First-principles data

PBE gives LaPb3 [Pm-3m] (at 2 GPa) a volume of 30 Å3/atom. As measured, LaPb3 (Pm-3m) at ambient pressure has a volume of 29.52 Å³/atom (diffraction). r²SCAN gives K2TlAgF6 [P21/c] a volume of 17 Å3/atom. PBE gives AlCu [P-6m2] a volume of 14 Å3/atom. Experiment gives AlCu (C2/m) a volume of 14.03 Å³/atom (diffraction). r2SCAN+rVV10 predicts that TlTaSe3 [Cmc21] has a volume of 27 Å3/atom. r²SCAN predicts that Sc2TiFeRh4B2 [P4/mbm] has a volume of 13 Å3/atom. r²SCAN gives SrCdPb [C2/m] a volume of 31 Å3/atom. r2SCAN+rVV10 gives K2OsO2(OH)4 [I4/mmm] a volume of 10 Å3/atom. In the lab, it shows a volume of 11.30 Å³/atom (173 K, diffraction). rigid-ion Morse (force field) predicts that rutile tin(IV) oxide (+1% uniaxial strain along [001]) has a volume of 12 Å3/atom. As measured, unstrained SnO2 (P42/mnm) has a volume of 11.97 Å³/atom (diffraction). LDA predicts that moissanite-6H (carborundum) (started as P63mc (form 2)) has a volume of 10 Å3/atom. When SiC (P63mc) is measured, the volume is 10.36 Å³/atom (6-layer polytype, diffraction). rVV10 gives rocksalt titanium(IV) carbide [Fm-3m] (+0.8% biaxial strain in the (110) plane) a volume of 10 Å3/atom. Experimentally, unstrained TiC (Fm-3m) has a volume of 10.13 Å³/atom (diffraction). SevenNet-l3i5 (machine-learned potential) gives AgAl [P213] a volume of 17 Å3/atom. Measurements on AgAl (R-3m) find a volume of 17.18 Å³/atom (diffraction). PBEsol gives SrAg3 [Pm-3m] a volume of 22 Å3/atom. r²SCAN predicts that ReNiIr [P21/m] has a volume of 13 Å3/atom. r²SCAN gives BiAsO3 [P41] a volume of 15 Å3/atom. PBE predicts that rocksalt rubidium bromide has a volume of 43 Å3/atom. As measured, it has a volume of 40.65 Å³/atom (diffraction). r2SCAN+rVV10 gives KAgI2 [Pnma] a volume of 37 Å3/atom.